First-principles data

- TmZn (Pm-3m): rev-vdW-DF2 isotropic shear modulus 34.8 GPa, isotropic Young's modulus 89.4 GPa, isotropic Poisson's ratio 0.285, elastic constant C11 98.0 GPa, elastic constant C12 55.0 GPa, elastic constant C13 55.0 GPa; vs measured: shear modulus 38.1 GPa (single crystal, 300 K, Hill average of measured single-crystal elastic constants), Young's modulus 97 GPa (single crystal, 300 K, Hill average of measured single-crystal elastic constants), Poisson's ratio 0.27 (single crystal, 300 K, Hill average of measured single-crystal elastic constants), C11 103.03 GPa (300 K), C12 55.23 GPa (300 K)
- CdSc2Ni (P4/mmm, tetragonal): BEEF-vdW formation energy -0.4 eV/atom
- 1T-VSe2 (P-3m1), N substituting for Se, 1 in 18: rVV10 lattice constant a 3.387 Å, lattice constant c 6.195 Å, mean distance from the doped site to its 3 nearest neighbours 1.891 Å, change in volume per atom -1.408 %
- Ag3Cu2Se4 (P-1): r2SCAN field gradient Vzz (Cu) 3.37 ×10²¹ V/m², field gradient's asymmetry (Cu) 0.09, quadrupole coupling size (Cu) 17.9 MHz, highest NQR line (Cu) 8.98 MHz
- TaRu6In5 (Cmmm, orthorhombic): r2SCAN bulk modulus 196 GPa
- Rb2HgNp2Se6 (C2/m, monoclinic): r2SCAN+rVV10 formation energy -1.3 eV/atom
- CrCmPoO6 (P-31c, trigonal): r2SCAN sizes of spin moments (with spin-orbit coupling, Cr) 2.12 μB, sizes of spin moments (with spin-orbit coupling, Cm) 6.23 μB
- full-Heusler Co2FeAl(100) on a cubic KMgF3(100) substrate: r2SCAN+rVV10 (remark: this method failed a lab check: work of separation) work of separation 1.11 J/m²